Computed values

Calculations on Tl5CrBr8 in Cmmm with r2SCAN+U+rVV10 yield an energy above the convex hull of 76 meV atom⁻¹, a ρ of 5.28 g/cm3 and a formation enthalpy with spin-orbit coupling of -0.834 eV/atom.
With r2SCAN+rVV10, we obtain for BaCa2Sb2 in P-3m1 an energy above the convex hull of 0.0 meV atom⁻¹, a cohesive energy of 3.73 eV/atom, a ρ of 3.98 g/cm3 and a formation enthalpy with spin-orbit coupling of -1.282 eV/atom.
With DFT-r2SCAN, we obtain for AgOsCl6 in P42/m an energy above the convex hull of 0.0 meV atom⁻¹, a cohesive energy of 3.01 eV/atom, a ρ of 4.19 g/cm3 and a formation enthalpy with spin-orbit coupling of -0.659 eV/atom.
With r2SCAN+rVV10, we obtain for C4H8CuF2N2O2 in P21/c an energy above the convex hull of 206 meV atom⁻¹, a cohesive energy of 4.34 eV/atom and a ρ of 2.13 g/cm3.
With r2SCAN+rVV10, we obtain for CoAt2 in I-42d an energy above the convex hull of 0.0 meV atom⁻¹, a ρ of 7.01 g/cm3 and a formation enthalpy with spin-orbit coupling of 0.076 eV/atom.
Calculations on CsSnMoF6 in Imma with r2SCAN+U yield an energy above the convex hull of 58 meV atom⁻¹, a ρ of 4.47 g/cm3 and a formation enthalpy with spin-orbit coupling of -2.697 eV/atom.
With DFT-r2SCAN, we obtain for Na3U2VS6 in C2/m an energy above the convex hull of 19 meV atom⁻¹, a cohesive energy of 4.69 eV/atom, a ρ of 4.94 g/cm3 and a formation enthalpy with spin-orbit coupling of -1.640 eV/atom.
With DFT-r2SCAN, we obtain for CaIn2TiO6 in R3 an energy above the convex hull of 95 meV atom⁻¹, a cohesive energy of 5.41 eV/atom and a ρ of 5.52 g/cm3.
Calculations on NiTeO2 in P1 with r2SCAN+U (remark: One compound that might be among its lowest competing phases, Ni23Te42 (from the Materials Project, space group P-1, with 65 atoms in its primitive cell), went uncalculated, so the energy above the hull may be too low) yield an energy above the convex hull of 215 meV atom⁻¹.
With r2SCAN+rVV10, we obtain for RbIn2AcBr6 in R3 an energy above the convex hull of 102 meV atom⁻¹, a cohesive energy of 3.45 eV/atom, a ρ of 4.39 g/cm3 and a formation enthalpy with spin-orbit coupling of -1.557 eV/atom.
With r2SCAN+rVV10, we obtain for Sr8PdGa2 in C2/m an energy above the convex hull of 60 meV atom⁻¹, a cohesive energy of 2.63 eV/atom and a ρ of 3.43 g/cm3.
Calculations on Cs2SrP4O12 in I-4 with DFT-r2SCAN yield an energy above the convex hull of 0.0 meV atom⁻¹, a cohesive energy of 5.26 eV/atom and a ρ of 3.44 g/cm3.